Computed values

Crystal  Symmetry  Case  Theory  ν of the strongest IR band within 50–200 cm⁻¹ [1/cm]  Integrated intensity of the strongest infrared band in the 50–200 cm⁻¹ region [km/mol per formula unit]  Integrated infrared intensity per unit volume over the 50–200 cm⁻¹ region [km/mol per Å³]  Fraction of the full-spectrum IR intensity in the strongest line between 50 and 200 cm⁻¹ [%]  ω_max(Γ) without LO-TO splitting [1/cm]  measured
TaLaO4  C2/c, no. 15  window: 50 200  DFT (r2SCAN)  128  717  14.11  11  803  TaLaO4 (P21/c): highest zone-centre phonon = 832 cm⁻¹ (polycrystal, 97.5% dense, infrared reflectivity fit)